Computed values

tetragonal trizinc diphosphide
functional: r2SCAN+D3
volume: 17.9 Å³ per atom
experiment: volume = 18.59 Å³/atom (diffraction)

Ti4W5 (P-3m1), -1% biaxial strain in the (10-10) plane
functional: DFT-HSE06
volume: 15.8 Å³ per atom

Cs<sub>3</sub>Cd<sub>2</sub>SnF<sub>9</sub> (P-3m1, #164)
functional: DFT-r2SCAN
volume: 19.0 Å³ per atom

MgZnSSe (R3m, #160)
functional: DFT-PBEsol
volume: 22.5 Å³ per atom